Calculated properties

orthorhombic GaRuZr [Imma]
functional: r²SCAN+SOC
electronic DOS in a window of about ±0.2 eV centered on the Fermi energy: 0.960 states/eV per atom

hexagonal Sc2SbSe [P-6m2]
functional: AM05+SOC
electronic DOS in a window of about ±0.2 eV centered on the Fermi energy: 0.504 states/eV per atom
mean Fermi speed: 4.027 10⁵ m/s

rhombohedral GaCd3La4 [R-3m]
functional: hybrid DFT (HSE06)
electronic DOS in a window of about ±0.2 eV centered on the Fermi energy: 1.030 states/eV per atom

trigonal Ga3SbN3As [P3m1]
functional: r²SCAN-L
electronic DOS in a window of about ±0.2 eV centered on the Fermi energy: 0.248 states/eV per atom

tetragonal U2PN2 [I4/mmm]
functional: PBEsol+SOC
remark: doubtful
electronic DOS in a window of about ±0.2 eV centered on the Fermi energy: 1.788 states/eV per atom
max. atomic spin moment ms: 0.689 μB
largest magnitude of the atomic orbital moment μL: 0.486 μB
experiment: U2PN2 (P-3m1): ordered moment 1.7 μB (for U, 4 K, neutron diffraction)

tetragonal CoTa2 [I4/mcm]
functional: vdW-DF-C09
electronic DOS in a window of about ±0.2 eV centered on the Fermi energy: 0.853 states/eV per atom

rhombohedral Mo2N [R-3m]
functional: HISS
electronic DOS in a window of about ±0.2 eV centered on the Fermi energy: 0.390 states/eV per atom
mean Fermi speed: 4.913 10⁵ m/s

TiPt2SSe5 [P3m1]
functional: r²SCAN+SOC
electronic DOS in a window of about ±0.2 eV centered on the Fermi energy: 0.137 states/eV per atom

Ag5AuIn2 [I4/mmm]
functional: DFT (PBEsol)
electronic DOS in a window of about ±0.2 eV centered on the Fermi energy: 0.301 states/eV per atom

orthorhombic NiCe [Cmcm], +1% uniaxial strain along [010]
functional: DFT (r2SCAN)
electronic DOS in a window of about ±0.2 eV centered on the Fermi energy: 2.035 states/eV per atom
mean Fermi speed: 1.619 10⁵ m/s

tetragonal Co5Y2As2 [P4/mmm]
functional: DFT (r2SCAN)
electronic DOS in a window of about ±0.2 eV centered on the Fermi energy: 0.576 states/eV per atom
spin polarisation in the vicinity of the Fermi level: -52.09 %
max. atomic spin moment ms: 1.766 μB

tetragonal SnMgAg [I4mm]
functional: BEEF-vdW
remark: doubtful
electronic DOS in a window of about ±0.2 eV centered on the Fermi energy: 0.370 states/eV per atom
mean Fermi speed: 10.92 10⁵ m/s